DFT results

Within MACE-MPA-0 (machine-learned potential), ordered In0.8Ga0.2P [I-4, #82] (under uniaxial strain of -4.5% in the [100] direction) (remark: without LO-TO splitting) is found to have a highest-frequency Γ mode without LO–TO splitting of 332 cm-1.
Mg2SnSiP4 [I-4] was studied in DFT-r2SCAN (remark: without LO-TO splitting), where its highest-frequency Γ mode without LO–TO splitting equals 461 cm-1.
AgZn3InS5 [P1, #1] was studied in DFT-r2SCAN (remark: without LO-TO splitting), where its highest-frequency Γ mode without LO–TO splitting equals 346 cm-1.
Within SOGGA11, AgIn2AsS2 [I-4m2, #119] (under 2 GPa pressure) (remark: without LO-TO splitting) is found to have a highest-frequency Γ mode without LO–TO splitting of 284 cm-1.
Within DFT-r2SCAN, CuAl2Cr3Se8 [R3m, #160] (remark: without LO-TO splitting) is found to have a highest-frequency Γ mode without LO–TO splitting of 349 cm-1.
Within SevenNet-l3i5 (machine-learned potential), Ti5TaAl2C4 [P3m1, #156] (remark: without LO-TO splitting) is found to have a highest-frequency Γ mode without LO–TO splitting of 686 cm-1.
ordered CdS0.75Se0.25 [I4/mmm, #139] (under uniaxial strain of +1% in the [100] direction) was studied in DFT-r2SCAN (remark: without LO-TO splitting), where its highest-frequency Γ mode without LO–TO splitting equals 253 cm-1.
Within DFT-r2SCAN, ZnMnGa4S8 [P-4] (remark: without LO-TO splitting) is found to have a highest-frequency Γ mode without LO–TO splitting of 381 cm-1.
Within DFT-r2SCAN, galena (lead sulphide) [Fm-3m, #225] (remark: without LO-TO splitting) is found to have a highest-frequency Γ mode without LO–TO splitting of 41 cm-1. As measured, it has a highest zone-centre phonon of 65.04 cm⁻¹ (300 K, zone-centre TO phonon).
V3MoSi2 [Fmm2] was studied in DFT-PBEsol (remark: without LO-TO splitting), where its highest-frequency Γ mode without LO–TO splitting equals 515 cm-1.
PtGaSi [F-43m] was studied in SG4 (remark: without LO-TO splitting), where its highest-frequency Γ mode without LO–TO splitting equals 241 cm-1.
Within DFT-r2SCAN, CsAgOsO4 [I-4, #82] (remark: without LO-TO splitting) is found to have a highest-frequency Γ mode without LO–TO splitting of 870 cm-1.
Within r²SCAN+rVV10, SrAg2SiSe3S [P1] (remark: without LO-TO splitting) is found to have a highest-frequency Γ mode without LO–TO splitting of 498 cm-1.
Within SevenNet-0 (machine-learned potential), MnRhNiAl [Pmmm, #47] (remark: doubtful: it relaxed to a cell whose proportions differ from the given one's by over 8%; without LO-TO splitting) is found to have a highest-frequency Γ mode without LO–TO splitting of 261 cm-1.
Within DFT-r2SCAN, calcia [P63/mmc, #194] (remark: without LO-TO splitting) is found to have a highest-frequency Γ mode without LO–TO splitting of 384 cm-1. When CaO (Fm-3m) is measured, the highest zone-centre phonon is 311 cm⁻¹.
Within N12, BaPbW2O8 [I-4m2, #119] (remark: without LO-TO splitting) is found to have a highest-frequency Γ mode without LO–TO splitting of 961 cm-1.
BaSnTeO6 [P-6c2, #188] (cell parameters taken from BaGeTeO6) was studied in DFT-PBEsol (remark: without LO-TO splitting), where its highest-frequency Γ mode without LO–TO splitting equals 733 cm-1.
Within DFT-r2SCAN, lanthanum copper oxytelluride [P4/nmm, #129] (remark: without LO-TO splitting) is found to have a highest-frequency Γ mode without LO–TO splitting of 409 cm-1.
Within PET-MAD-S 1.6 (machine-learned potential), ordered In2As0.5P0.5Bi [I-4, #82] ((001) in-plane biaxial strain of +0.75%) (remark: without LO-TO splitting) is found to have a highest-frequency Γ mode without LO–TO splitting of 286 cm-1.
Within PET-MAD-S 1.6 (machine-learned potential), Zr3C [R-3m, #166] (remark: without LO-TO splitting) is found to have a highest-frequency Γ mode without LO–TO splitting of 498 cm-1.
Rb3TlIn2O6 [C2/m, #12] was studied in DFT-r2SCAN (remark: without LO-TO splitting), where its highest-frequency Γ mode without LO–TO splitting equals 468 cm-1.
Within DFT-PBEsol, TaTi5Pt2 [P-4m2] (remark: without LO-TO splitting) is found to have a highest-frequency Γ mode without LO–TO splitting of 326 cm-1.
Within N12, fluorite-type PtIn2 (applied [110]–[001] shear of +1.5%) (remark: without LO-TO splitting) is found to have a highest-frequency Γ mode without LO–TO splitting of 140 cm-1.
Within DFT-PBEsol, In5AlP4Sb2 [P3m1, #156] (under uniaxial strain of -1.5% in the [1-100] direction) (remark: without LO-TO splitting) is found to have a highest-frequency Γ mode without LO–TO splitting of 406 cm-1.
Sc4RhCu2Ga [R-3m, #166] was studied in PET-OMat-S (machine-learned potential) (remark: without LO-TO splitting), where its highest-frequency Γ mode without LO–TO splitting equals 239 cm-1.
MAX-phase V2GaC ((0001) in-plane biaxial strain of -1.5%) was studied in DFT-HSE06 (remark: without LO-TO splitting), where its highest-frequency Γ mode without LO–TO splitting equals 733 cm-1.
Mn2FeSn3 [Cmmm, #65] was studied in SevenNet-0 (machine-learned potential) (remark: without LO-TO splitting), where its highest-frequency Γ mode without LO–TO splitting equals 226 cm-1.
Within MACE-MPA-0 (machine-learned potential), LaLuAsBi [R3m] (remark: without LO-TO splitting) is found to have a highest-frequency Γ mode without LO–TO splitting of 151 cm-1.
Within r²SCAN+rVV10, CsBr3 [Pnma] (remark: without LO-TO splitting) is found to have a highest-frequency Γ mode without LO–TO splitting of 210 cm-1.
Within rVV10, cadmium aluminum sulfide [R-3m, #166] (cell parameters taken from MgAl2S4) (remark: without LO-TO splitting) is found to have a highest-frequency Γ mode without LO–TO splitting of 573 cm-1. In experiments on CdAl2S4 (I-4), the highest zone-centre phonon is 447 cm⁻¹ (at room temperature, by Raman scattering, on a single crystal).
CuSn [P6/mmm, #191] was studied in vdW-DF2 (remark: without LO-TO splitting), where its highest-frequency Γ mode without LO–TO splitting equals 170 cm-1.
FePt2Co [Pmmm, #47] was studied in PET-OMat-S (machine-learned potential) (remark: without LO-TO splitting), where its highest-frequency Γ mode without LO–TO splitting equals 250 cm-1.